Computed values

| formula | symmetry | case | method | remark | result | expt. |
|---|---|---|---|---|---|---|
| BaIn2Al2 | P4/nmm | - | DFT (r2SCAN) | - | plasma frequency ωp 3.76 eV; square root of the mean-square Fermi velocity 8.33 ×10⁵ m/s; electrical resistivity times electron MFP 31.0 ×10⁻¹⁶ Ω m²; ωp,min 1.84 eV; largest principal plasma frequency 4.42 eV; ρλ product along the best axis 22.9 ×10⁻¹⁶ Ω m² | - |
| BaAg2Ga2 | P4/nmm | - | DFT (r2SCAN) | - | cell volume per atom 23.5 A^3/atom | - |
| Y2MnRh2 | Immm | - | PET-OMat-S (machine-learned potential) | - | cell volume per atom 20.2 A^3/atom | - |
| Ca2CoWO6 | P21/c | (001) surface, ending in 2 O over CoW, from the bulk band edges | r²SCAN+U | - | surface EA 3.22 eV | - |
| K2BaCd2Te4 | C2/m | - | hybrid DFT (HSE06) | - | formation energy -1.12 eV atom⁻¹ | - |
| Sc6InS4 | Cmcm | - | DFT (r2SCAN) | - | ε1 at 633 nm -5.7; imaginary part of the relative permittivity at 633 nm 12 | - |
| Y2FeRh5B2 | P4/mbm | - | DFT (r2SCAN) | - | formation energy -0.71 eV atom⁻¹ | - |
| cobalt antimonate (CoSb2O6) | P321 | - | hybrid DFT (HSE06) | - | calculated Eg (direct) 1.08 eV; calculated band gap including spin-orbit coupling 1.00 eV | CoSb2O6 (P42/mnm): optical gap = 1.82 eV (powder, UV-visible spectroscopy) |
| LaZnSn2 | P21/m | on the lattice of LaZnGe2 | DFT-PBEsol | - | nearest-neighbor distance averaged over all atoms 2.583 angstrom; mean distance between the Sn site and its first-shell neighbors 2.576 angstrom | - |
| TiTa(PO4)3 | R3c | - | DFT (r2SCAN) | - | electron effective mass in the ab plane 8.4 mₑ; electron effective mass along c 6.8 mₑ | - |
| ZnCu3O4 | Pmm2 | - | rVV10 | - | net magnetic moment μ 0.04 μ_B/atom | - |
| TlCeAlS4 | P21/m | - | r²SCAN+rVV10 | - | hull distance 82 meV/atom; cohesive energy (E_coh) 4.65 eV atom⁻¹; theoretical density 4.82 g/cm³; formation enthalpy with spin-orbit coupling -1.381 eV atom⁻¹ | - |
| Zr4RhZn3 | P4/mmm | - | DFT (r2SCAN) | - | unscreened free-carrier plasma energy ħω_p 3.10 eV; minimum Drude plasma frequency over polarization directions 2.45 eV; lowest plasmon frequency 15.11 eV; plasmonic figure of merit −ε′/ε″ at 633 nm 0.06; total solar absorptance of an opaque surface 43 %; VLT (10 nm film) 22 % | - |
| fluorite-type radium fluoride | - | hole-type charge carriers | r²SCAN + SOC | The holes are so heavy that they may hop rather than move in bands, which the calculation assumes | absolute Seebeck coefficient S(T = 300 K) at doping level N = 1e+18 cm⁻³ 827 μV K⁻¹; absolute Seebeck coefficient S(T = 300 K) at doping level N = 1e+19 cm⁻³ 629 μV K⁻¹; absolute Seebeck coefficient S(T = 300 K) at doping level N = 1e+20 cm⁻³ 431 μV K⁻¹; absolute Seebeck coefficient S(T = 300 K) at doping level N = 1e+21 cm⁻³ 239 μV K⁻¹ | - |
| Ti3Nb3Ge2Si | P-62m | - | PET-OMAD-S (machine-learned potential) | - | compression modulus 153 GPa | - |
| Ag2CdSiO4 | I-4 | electron transport | r²SCAN + SOC | The undoped crystal's own electrons and holes change the coefficient by 10 μV/K or more up to 10¹⁹ per cm³ at 600 K and up to 10¹⁹ at 900 K, and the second set's often at heavier doping and lower temperature too. Those values hang on the gap, and on giving electrons and holes the same relaxation time. r2SCAN usually makes a gap too narrow. HSE06 gives these bands a gap of 1.24 eV | absolute Seebeck coefficient S(T = 600 K) at doping level N = 1e+18 cm⁻³ -185 μV K⁻¹; absolute Seebeck coefficient S(T = 600 K) at doping level N = 1e+19 cm⁻³ -222 μV K⁻¹; absolute Seebeck coefficient S(T = 600 K) at doping level N = 1e+20 cm⁻³ -95 μV K⁻¹ | - |
| Zr5TiN6 | C2/m | - | DFT (r2SCAN) | - | average QTAIM atomic volume of Zr 11.3 Å³; average QTAIM atomic volume of Ti 8.7 Å³; average QTAIM atomic volume of N 12.5 Å³ | - |
| Ni5InTe | P4/mmm | neutral Te vacancy, 28-atom cell, from the pure elements | DFT-PBEsol | - | E_form 3.42 eV | - |
| ZrRhCuSn | F-43m | - | DFT (r2SCAN) | - | absorptive part of the interband relative permittivity at 0.5 eV 0.01; absorptive part of the interband relative permittivity at 0.75 eV 0.02; absorptive part of the interband relative permittivity at 1 eV 1.7; absorptive part of the interband relative permittivity at 1.25 eV 48; absorptive part of the interband relative permittivity at 1.5 eV 39; absorptive part of the interband relative permittivity at 2 eV 16 | - |
| Ag8Sn3 | C2/m | - | DFT (r2SCAN) | - | formation energy 0.05 eV atom⁻¹ | - |
| Ca2MgZn7 | P-4m2 | - | DFT (r2SCAN) | - | average partial charge on calcium by Bader partitioning 1.39 e; average partial charge on magnesium by Bader partitioning 1.42 e; average partial charge on zinc by Bader partitioning -0.60 e | - |
| Ba2NbMoO6 | I41/amd | - | DFT (r2SCAN) | - | maximum magnetic moment on an individual atom 1.19 Bohr magnetons; saturation magnetisation μ_0M_s 0.00 T; energetic preference for ferromagnetism over the lowest-lying alternative ordering -251 meV per magnetic atom | - |
| Be2AsN3 | Imm2 | - | DFT (r2SCAN) | - | compression modulus 206 GPa | - |
| Mg3Ag4Zn2 | C2/m | - | DFT (r2SCAN) | - | shear modulus G 25.7 GPa; tensile modulus 69.4 GPa; Poisson ratio 0.35; theoretical density 6.90 g/cm³; K 78.9 GPa; universal elastic anisotropy (AU) 7.5 | - |
| CaCoRh2O5 | Cmcm | - | r²SCAN+U | the magnetic order is undecided | maximum magnetic moment on an individual atom 2.52 Bohr magnetons; saturation magnetisation μ_0M_s 0.00 T; energetic preference for ferromagnetism over the lowest-lying alternative ordering 0.0 meV per magnetic atom | - |
| K2NpTa3O12 | R-3m | - | DFT (r2SCAN) | - | formation energy -2.84 eV atom⁻¹ | - |
| rubidium hexafluorobromate(V) (RbBrF6) | R-3m | - | DFT (r2SCAN) | - | energy separation between the two highest valence bands 1.43 eV | - |
| Cd3Se2S | Cc | (010) surface, ending in Cd2Se2 over Cd2SeS, from the bulk band edges | r²SCAN+rVV10 | - | surface EA 4.94 eV | - |
| CmPd3 | Pm-3m | - | DFT (r2SCAN) | - | Pugh's ductility index (B/G) 2.43; P-wave velocity VP 3.96 km s⁻¹; transverse speed of sound 2.04 km s⁻¹; Debye sound velocity vD 2.29 km s⁻¹; Debye temperature 261 K; minimum lattice thermal conductivity 0.66 W/(m·K) | - |
| HfZr2Co | Cmcm | - | DFT (r2SCAN) | - | N(EF) with SOC 0.79 per eV per atom; cohesive energy per atom with spin-orbit coupling (SOC) 5.61 eV atom⁻¹ | - |
| ScPdCuAl | F-43m | - | DFT (r2SCAN) | - | absorptive part of the interband relative permittivity at 3 eV 7.1; absorptive part of the interband relative permittivity at 5 eV 8.1 | - |
| La3NiSn3Ge2 | P-62m | - | DFT (r2SCAN) | - | absorptive part of the interband relative permittivity at 3 eV 16; absorptive part of the interband relative permittivity at 5 eV 8.1 | - |